DFT results

orthorhombic Rb3AgF4 (space group Pmn21, no. 31) by r2SCAN → ΔEf -2.41 eV atom⁻¹
triclinic ordered Al0.5Ga1.5Se3 (space group P1, no. 1) by PBEsol → ΔEf -0.62 eV atom⁻¹
hexagonal ScRu2 (space group P63/mmc, no. 194) by r2SCAN → ΔEf -0.40 eV atom⁻¹
Ga2O3 (space group P63/mmc) by HSE06 (remark: doubtful: it includes the strain energy of another functional's geometry) → ΔEf -1.87 eV atom⁻¹; vs expt.: Ga2O3 (monoclinic, C2/m): formation enthalpy = -1089.1 kJ/mol (298 K)
monoclinic ScInCl6 (space group C2, no. 5) by r²SCAN+rVV10 → ΔEf -1.97 eV atom⁻¹
Pt3In4 (space group Cmmm) by PET-OMAD-S (machine-learned potential) → ΔEf -0.40 eV atom⁻¹
hexagonal CaMg3 (space group P63/mmc, no. 194) by r2SCAN → ΔEf -0.04 eV atom⁻¹
triclinic NiTiO3 (nickel titanate) (space group P1, no. 1) by r²SCAN+U → ΔEf -2.46 eV atom⁻¹; vs expt.: NiTiO3 (R-3): formation enthalpy = -1202 kJ/mol, or -2.492 eV/atom (298 K, Kubaschewski's thermochemical tables)
rhombohedral CsLi2As (space group R-3m, no. 166) by AM05 → ΔEf -0.54 eV atom⁻¹
hexagonal LaZn5 (space group P6/mmm, no. 191) by r2SCAN → ΔEf -0.35 eV atom⁻¹; vs expt.: formation enthalpy = -188 kJ/mol (at 298 K, by solution calorimetry in tin)
klockmannite CuSe (space group P63/mmc) by vdW-DF3-opt2 → ΔEf -0.11 eV atom⁻¹; vs expt.: formation enthalpy = -39.5 kJ/mol (α, 298.15 K, direct synthesis calorimetry)
rhombohedral CaCrF6 (space group R-3, no. 148) by r²SCAN+U → ΔEf -3.27 eV atom⁻¹
tetragonal Np2SbO2 (space group I4/mmm, no. 139) by r²SCAN+rVV10 → ΔEf -2.65 eV atom⁻¹
CuAsTe (space group Pnma) by r2SCAN → ΔEf -0.07 eV atom⁻¹
tetragonal La4PdZn3 (space group P4/mmm, no. 123) by r2SCAN → ΔEf -0.44 eV atom⁻¹
rhombohedral Y4Zn3Sn (space group R-3m, no. 166) by r2SCAN → ΔEf -0.49 eV atom⁻¹